zincblende AlP (F-43m)
functional: LDA
volume: 20.1 Å³ per atom

NiSi2 (Fm-3m), at 15 GPa
functional: PBE
volume: 12.4 Å³ per atom
lab value: NiSi2 (Fm-3m) at ambient pressure: volume 13.17 Å³/atom (diffraction)